1. yttrium copper silicide Y$_2$Cu$_2$Si$_3$ (Cmcm, #63): r2SCAN meta-GGA atomic volume 17.6 Å³ per atom
2. Ti$_2$Ni$_2$Cu$_2$GaAl (P$\bar{4}$m2, #115): r2SCAN meta-GGA atomic volume 12.8 Å³ per atom
3. iridium palladium silicide IrPdSi (F$\bar{4}$3m, #216): DFT (PBEsol) atomic volume 14.7 Å³ per atom
4. Fe$_2$PdPt$_4$Cu intermetallic (P4mm, #99): r2SCAN meta-GGA atomic volume 14.1 Å³ per atom
5. NbPt$_8$Zn$_2$ intermetallic (C2/m, #12): r2SCAN meta-GGA atomic volume 15.1 Å³ per atom
6. C$_7$H$_7$CuNO$_6$ (C2/c, #15): r²SCAN+rVV10 atomic volume 8.9 Å³ per atom; vs measured: volume = 9.90 Å³/atom (298 K, diffraction)
7. lutetium nickel silicide LuNiSi$_3$ (Cmmm, #65): r2SCAN meta-GGA atomic volume 15.6 Å³ per atom
8. Co4LiGaGe2 (P4/mmm), 1 + 1 superlattice: optPBE-vdW atomic volume 11.6 Å³ per atom